Computed values

t-HfO2, -1% axial strain in the [001] direction
functional: DFT (PBEsol)
orientationally averaged electronic relative permittivity ε_r,∞: 5.154
experimental value: unstrained HfO2 (phase not stated): electronic permittivity = 4 (refractive index squared)

LiCl [P63mc, hexagonal], +0.8% axial strain in the [0001] direction
functional: DFT (PBEsol)
orientationally averaged electronic relative permittivity ε_r,∞: 2.489
experimental value: unstrained LiCl (Fm-3m): electronic permittivity = 2.78

ordered AlAs0.75P0.25 [P-43m, cubic]
functional: DFT (PBEsol)
remark: doubtful
orientationally averaged electronic relative permittivity ε_r,∞: 9.226
mean κ_lat (T = 300 K): 48.84 W m⁻¹ K⁻¹
Tr(κ_L)/3 at room temperature with zero isotopic mass variance: 48.84 W m⁻¹ K⁻¹
directionally averaged long-wavelength refractive index: 3.038

SrTiO3 [R3m, rhombohedral]
functional: DFT (PBEsol)
orientationally averaged electronic relative permittivity ε_r,∞: 6.235
directionally averaged long-wavelength refractive index: 2.497
birefringence (n_e − n_o): -0.018
experimental value: SrTiO3 (Pm-3m): electronic permittivity = 5.8 (powder, infrared reflectivity fit); SrTiO3 (cubic, Pm-3m): refractive index = 2.409 (at 589 nm, synthetic); SrTiO3 (phase not stated): size of the birefringence = 0.001 (single crystal, 99% 18O-substituted, ferroelectric, approximate low-temperature maximum, zero field, rotating analyzer)

TiSiO4 [P-421m]
functional: DFT (PBE)
orientationally averaged electronic relative permittivity ε_r,∞: 5.890
directionally averaged long-wavelength refractive index: 2.427